Simulation summary

We ran HSE06 on Tl3AtF2 (P21/m) and found that its calculated least direct gap is 2.97 eV, its calculated band gap with spin-orbit coupling is 2.02 eV and its calculated least direct gap with spin-orbit coupling is 2.07 eV.
When half-Heusler HoNiSb is calculated with HSE06, the undoped conductivity over relaxation time (300 K) is 0.0012 ×10¹⁸ per Ω m s, the undoped conductivity over relaxation time (600 K) is 0.21 ×10¹⁸ per Ω m s and the undoped conductivity over relaxation time (900 K) is 1.5 ×10¹⁸ per Ω m s.
When Ag3Au4Al (P4/mmm) is calculated with r2SCAN, the states at Fermi level with spin-orbit coupling is 0.26 per eV per atom.
We ran r2SCAN+rVV10 on I41/amd Sn(110) on I4/mcm SrS2(112) and found that its shortest distance across is 2.69 Å and its interface dipole is 1.24 eV.
We ran r2SCAN on Ca2Ir5InB2 (P4/mbm) and found that its quadrupole coupling size (In) is 160 MHz, its highest NQR line (In) is 26.7 MHz, its quadrupole coupling size (B) is 0.271 MHz and its highest NQR line (B) is 0.155 MHz.
We ran r2SCAN on Ag2BeGeSe4 (I-4) and found that its mean electron effective mass is 0.16 m_e.
When AgHgCdInS4 (I-4) (bands: hse06, direction: fastest, kelvin: 300, field: 100, length: 50) is calculated with ensemble Monte Carlo (on r2SCAN's valleys corrected by HSE06), the mean velocity of electrons over their first 50 nm at 100 kV/cm is 3.09 10⁷ cm/s and the electron mobility along the field by Monte Carlo is 720 cm²/(V s).
We ran HSE06 on C26H22N4O10Zn2 (P-1) and found that its calculated band gap is 3.80 eV.
We ran PBEsol on BaRh2Sb2 (I4/mmm) and found that its volume is 24.0 Å³/atom.
We ran PET-OMat-S (machine-learned potential) on TiTaCu2Ge4 (P4mm) and found that its lowest optical phonon at the zone centre (negative if imaginary) is 90.38 cm⁻¹.
When the (010) surface of SrCuMnSe3 (P21/m) (3.9 Å film) is calculated with HSE06 (remark: doubtful: it includes the strain energy of another functional's geometry), the surface energy is 0.27 J/m2.
We ran r2SCAN on K4Al3Si3O12Cl (P-43n) and found that its largest shear thickness coupling k2 is 0.0 %, its largest clamped film e31f is 0.01 C/m² and its largest harvesting figure is 0 GPa.
We ran r2SCAN on K migration by the interstitial mechanism in GaAs (F-43m) (zinc-blende, charge +1) and found that its migration barrier (in all three dimensions) is 1.36 eV.
We ran r2SCAN on CaScRh2 (P4/mmm) and found that its mean Bader charge (Ca) is 1.26 e, its mean Bader charge (Sc) is 1.56 e and its mean Bader charge (Rh) is -1.41 e.
We ran r2SCAN+rVV10 shifted to the HSE06 gap on MnThTe3 (Cmcm) and found that its calculated onset above band gap is 0.87 eV, its onset of direct absorption at 10 per μm is 2.00 eV, its direct absorption at 589 nm is 14 per μm and its efficiency of an ideal solar cell 0.5 μm thick by direct absorption is 10.5 %.
When FeH10C8O12 (P-1) is calculated with r2SCAN+U+rVV10, the elastic constant (C11) is 81.7 GPa, the elastic constant (C12) is 46.2 GPa, the elastic constant (C13) is 22.4 GPa, the elastic constant (C22) is 70.0 GPa, the elastic constant (C23) is 31.8 GPa and the elastic constant (C33) is 56.5 GPa.
We ran r2SCAN+rVV10 on Cs2PS4 (P21/m) and found that its formation energy is -0.91 eV/atom.
We ran r2SCAN+rVV10 on Ba2MgZrS5 (Cmc21) and found that its mean Bader charge (Ba) is 1.48 e, its mean Bader charge (Mg) is 1.67 e, its mean Bader charge (Zr) is 2.21 e and its mean Bader charge (S) is -1.37 e.
When the (10-14) surface of MgIn2N2 (R-3m) (ending in In over N) is calculated with r2SCAN, the surface energy is 0.90 J/m2.
When La3Cu2In4 (C2/m) is calculated with r2SCAN, the states at the Fermi level is 0.63 per eV per atom.
When Br on Se's site in Ta2Pt3Se8 (Pbam) (site 4h at 0.07 0.37 0.5, in the growth that favours it most) is calculated with r2SCAN with HSE06 band edges (remark: further charges may be stable), the formation energy with Fermi level at valence band top (charge +1) is 0.39 eV and the formation energy with Fermi level at valence band top (charge -1) is 2.72 eV.
When ErMnGe (Pnma) is calculated with r2SCAN (remark: 4f moments left out), the net magnetic moment is 0.00 μB/atom.
When SrGa2NpBr8 (P2/m) is calculated with r2SCAN+rVV10 shifted to the HSE06 gap, the calculated onset above band gap is 0.03 eV, the onset of direct absorption at 10 per μm is 1.66 eV, the direct absorption at 589 nm is 8.5 per μm and the efficiency of an ideal solar cell 0.5 μm thick by direct absorption is 29.2 %.
When p-type conduction in BaAuTeF (P4/nmm) is calculated with r2SCAN+SOC (remark: The undoped crystal's own electrons and holes change the coefficient by 10 μV/K or more up to 10¹⁸ per cm³ at 900 K, and the second set's often at heavier doping and lower temperature too. Those values hang on the gap, and on giving electrons and holes the same relaxation time. r2SCAN usually makes a gap too narrow. HSE06 gives these bands a gap of 1.33 eV), the Seebeck coefficient at 900 K (doping 1e+18 per cm³) is 323 μV/K, the Seebeck coefficient at 900 K (doping 1e+19 per cm³) is 450 μV/K, the Seebeck coefficient at 900 K (doping 1e+20 per cm³) is 263 μV/K and the Seebeck coefficient at 900 K (doping 1e+21 per cm³) is 98 μV/K.
We ran HSE06 on ScGaAl2N4 (Cmmm) (+1.5% uniaxial strain along [100]) and found that its lattice constant a is 6.028 Å, its lattice constant b is 8.327 Å, its lattice constant c is 2.999 Å, its density is 4.957 g/cm³, its mean distance to the nearest neighbour is 2.069 Å and its shortest distance from Al to its first shell of neighbours is 2.082 Å.
When interstitial Ag in amorphous SrTiO3 (mean over sites) is calculated with HSE06 (remark: this method missed its lab check; a learned potential made the glass), the vertical level above valence band (charge +2 to +1) is 2.37 eV, the vertical level below conduction band (charge +2 to +1) is 2.44 eV, the vertical level above valence band (charge 0 to +1) is 2.69 eV and the vertical level below conduction band (charge 0 to +1) is 2.12 eV.
When SrEr3Ir7Si7 (P4/nmm) is calculated with r2SCAN, the density is 11.23 g/cm³ and the states at Fermi level is 0.335 per eV per atom.
We ran LDA on Ca substituting for Sr (site 1 of 2) in Sr8Sb5Te (I-4) (1 in 16) and found that its density of states within about 0.4 eV of the Fermi level is 0.555 states/eV per atom.
We ran DD-RSH-CAM on the Ge self-interstitial in magnesium orthogermanate (Imma) (remark: further charges may be stable) and found that its transition level above valence band (+4/+2) is 4.95 eV, its transition level below conduction band (+4/+2) is 1.97 eV, its transition level above valence band (+2/0) is 5.47 eV and its transition level below conduction band (+2/0) is 1.44 eV.
When BaCrF6 (R-3m) (at 12 GPa) is calculated with r2SCAN, the lattice constant a is 7.042 Å, the lattice constant c is 6.775 Å, the density is 5.193 g/cm³, the mean distance to the nearest neighbour is 1.904 Å, the shortest distance from F to its first shell of neighbours is 1.802 Å and the longest distance from F to its first shell of neighbours is 1.802 Å. Experiment gives BaCrF6 (R-3m) at ambient pressure a = 7.328, c = 7.137 Å.
We ran r2SCAN on Heusler DyPd2Sn and found that its elastic constant (C11) is 153 GPa, its elastic constant (C12) is 105 GPa and its elastic constant (C44) is 23.5 GPa.
When Mg7NiO8 (P4/mmm) is calculated with r2SCAN+U shifted to the HSE06 gap, the refractive index at long wavelengths is 1.74, the electronic permittivity is 3.02, the refractive index at 589 nm is 1.76, the birefringence at long wavelengths is 0.018, the birefringence at 589 nm is 0.022 and the Abbe number is 52.